formula & symmetry & case & functional & remark & total magnetic moment per atom [μB per atom] & lab value \\
\hline
CuK$_3$Cl$_5$ & I422, no. 97 & - & r2SCAN+U+rVV10 & - & 0.11 & - \\
lacunar spinel V$_4$AlS$_8$ & F$\bar{4}$3m, no. 216 & - & revPBE & - & 0.38 & - \\
Sn$_2$VS$_2$Se$_4$ & P3m1, no. 156 & - & DFT (PBEsol) & - & 0.12 & - \\
Ba2LaZn & P4mm & - & DFT (r2SCAN) & - & 0.00 & - \\
MgMnCo2 & R-3m & - & HSEsol & - & 0.85 & - \\
TlMg4In7S16 & P2/m & - & DFT (r2SCAN) & - & 0.00 & - \\
BaLa2MnO6 & P21 & - & r2SCAN+U & - & 0.00 & - \\
VPt$_2$Se$_6$ & P2$_1$/m, no. 11 & - & r2SCAN+rVV10 & - & 0.12 & - \\
Mo$_2$CrTe$_6$ & C2/m, no. 12 & - & r2SCAN+rVV10 & - & 0.00 & - \\
Pt$_2$MoS$_6$ & C2/m, no. 12 & - & HISS & - & 0.22 & - \\
Ti3TeS5 & P3m1 & - & r2SCAN+rVV10 & - & 0.00 & - \\
TiYF$_6$ & Fm$\bar{3}$m, no. 225 & -1% biaxial strain in the (110) plane & WC & - & 0.12 & - \\
Mn2CoSn & F-43m & - & PBEsol+SOC & doubtful: the run may have ended in a false, metastable or unconverged electronic or spin state & 1.93 & saturation moment per atom 0.745 μB (polycrystal, 5 K, SQUID) \\
Sn$_3$Fe$_5$Ca$_3$O$_{16}$ & Pm, no. 6 & - & r2SCAN+U & - & 0.00 & - \\
CeIrSi3 & I4mm & - & DFT (r2SCAN) & - & 0.00 & - \\
Nb4V3 & P6/mmm & - & DFT (PBEsol) & - & 0.00 & - \\
MnTi$_6$Hf$_2$B$_{18}$ & R$\bar{3}$m, no. 166 & - & DFT (r2SCAN) & - & 0.13 & - \\
In$_2$Co$_2$Si$_3$ & R$\bar{3}$m, no. 166 & - & DFT (r2SCAN) & the magnetic order is undecided & 0.04 & - \\
B$_2$TeO$_6$ & P$\bar{1}$, no. 2 & - & r2SCAN+D4 & - & 0.00 & - \\
Rh$_2$CoCr & Pmmm, no. 47 & - & DFT (r2SCAN) & - & 0.00 & - \\
USTe & P4/nmm, no. 129 & - & DFT (PBEsol) & - & 0.67 & USTe (Pnma): saturation moment per atom 0.54 μB (5 K, magnetisation) \\
Cd$_2$TeS & P$\bar{4}$m2, no. 115 & - & HSE06+D3 & - & 0.00 & - \\
BaIrAl & P4/nmm & - & DFT (r2SCAN) & - & 0.00 & - \\
MnCeRb$_2$O$_4$ & P2/m, no. 10 & - & r2SCAN+U & - & 0.00 & - \\
Co$_2$Er$_3$Ge$_4$ & C2/m, no. 12 & - & DFT (r2SCAN) & 4f moments left out & 0.00 & - \\
SnCrO$_4$ & Cmmm, no. 65 & - & hybrid DFT (HSE06) & - & 0.33 & - \\
SnCaSrSi$_2$ & Pnma, no. 62 & - & DFT (r2SCAN) & - & 0.00 & - \\
Nd$_{3}$AlO$_{6}$ & Cmc2$_{1}$, #36 & - & DFT (r2SCAN) & 4f moments left out & 0.00 & - \\
Al$_3$IrHf$_2$ & Ama2, no. 40 & - & DFT (r2SCAN) & - & 0.00 & - \\
UMnBa$_3$S$_6$ & R$\bar{3}$c, no. 167 & - & r2SCAN+rVV10 & - & 0.00 & - \\
SnNiTe$_3$ & R$\bar{3}$, no. 148 & - & r2SCAN+rVV10 & - & 0.00 & - \\
ZnHgKF$_6$ & P$\bar{3}$1c, no. 163 & - & DFT (r2SCAN) & - & 0.11 & - \\